Computed values

Formula  Method  Remark  Result  experimental value
hcp elemental iron (Fe)  PBEsol, harmonic  relaxed again to a c axis 13% shorter than its try's  ω_upper/ω_lower for the first phonon band gap (PBEsol, 1 if none) 1; PBEsol zero-point energy 48.3 meV/atom; phonon entropy at 298 K calculated with the PBEsol functional 21.6 J/(mol K)  Fe (α, Im-3m): standard entropy 27.28 J/(mol K) (298.15 K)
periclase (magnesia) (MgO)  PBEsol, harmonic  -  ω_upper/ω_lower for the first phonon band gap (PBEsol, 1 if none) 1; PBEsol zero-point energy 72.2 meV/atom; phonon entropy at 298 K calculated with the PBEsol functional 28.0 J/(mol K); CV per unit volume at 298 K from PBEsol harmonic phonons 3.30 MJ/(m³·K)  standard entropy 27 J/(mol K) (298.15 K, evaluated compilation)